We ran r2SCAN+U on monoclinic BaNi3P4O14 (#14) and found that its gap slope with pressure is 38.9 meV/GPa, its theoretical gap slope with log volume is -3.74 eV, its theoretical least direct gap slope with log volume is -3.74 eV, its log moment slope with log volume is -0.01 and its hydrostatic bulk modulus is 96.3 GPa.
When rhombohedral InScY2S6 (#146) is calculated with r²SCAN, the gap slope with pressure is 14.5 meV/GPa, the theoretical gap slope with log volume is -1.11 eV, the theoretical least direct gap slope with log volume is -1.99 eV and the hydrostatic bulk modulus is 77.1 GPa.
When monoclinic C15H10AgN5O4 (#4) is calculated with r2SCAN+rVV10, the gap slope with pressure is -88.2 meV/GPa, the theoretical gap slope with log volume is 1.41 eV, the theoretical least direct gap slope with log volume is 1.34 eV and the hydrostatic bulk modulus is 16.0 GPa.
We ran r2SCAN+rVV10 on zinc-blende manganese(II) telluride and found that its gap slope with pressure is -51.2 meV/GPa, its theoretical gap slope with log volume is 2.16 eV, its theoretical least direct gap slope with log volume is 2.16 eV, its log moment slope with log volume is 0.22 and its hydrostatic bulk modulus is 42.2 GPa. Measurements on MnTe (F-43m) find a bulk modulus of 37 GPa (film, from Brillouin-scattering elastic constants).
When orthorhombic ZrCoCuS4 (#74) is calculated with r²SCAN, the gap slope with pressure is -10.4 meV/GPa, the theoretical gap slope with log volume is 1.02 eV, the theoretical least direct gap slope with log volume is 2.16 eV and the hydrostatic bulk modulus is 97.9 GPa.
When orthorhombic BeCd2O3 (#36) is calculated with r²SCAN, the gap slope with pressure is 9.1 meV/GPa, the theoretical gap slope with log volume is -1.25 eV, the theoretical least direct gap slope with log volume is -1.90 eV and the hydrostatic bulk modulus is 138 GPa.
When rhombohedral SrNi3C4O12 (#155) is calculated with r2SCAN+U, the gap slope with pressure is 20.2 meV/GPa, the theoretical gap slope with log volume is -2.34 eV, the log moment slope with log volume is 0.00 and the hydrostatic bulk modulus is 116 GPa.
We ran r²SCAN on tetragonal ZnBa2S2F2 (#115) and found that its gap slope with pressure is 31.7 meV/GPa, its theoretical gap slope with log volume is -1.86 eV, its theoretical least direct gap slope with log volume is -1.86 eV and its hydrostatic bulk modulus is 58.5 GPa.
When triclinic Bi2O7Se (#1) is calculated with r²SCAN, the gap slope with pressure is -16.7 meV/GPa, the theoretical gap slope with log volume is 0.80 eV, the theoretical least direct gap slope with log volume is 1.45 eV, the log moment slope with log volume is 0.10 and the hydrostatic bulk modulus is 47.9 GPa.